NdCu3FeTi3O12 [No. 148] by r2SCAN+U => gain of the lowest order found, collinear or not, over the try's own 0.0 meV per magnetic atom, gain of a non-collinear order with the crystal held 0.0 meV per magnetic atom, gain of a non-collinear order over the lowest collinear one 0.0 meV per magnetic atom, gain of a non-coplanar order over the lowest flat or collinear one 0.0 meV per magnetic atom, lead of the lowest order, collinear or not, over parallel spins 26 meV per magnetic atom
tungsten (W) by PBE => volume 16.1 Å³ per atom [observed: volume = 15.85 Å³/atom (diffraction)]
K4ZnBeO4 [No. 23] by r²SCAN => net moment 0.00 μB per atom
LiAuO2 [No. 15], substitutional cobalt on the gold site, x_Co = 25% by PBEsol => net spin moment of the cell 2 μB, largest spin moment on one atom 1.493 μB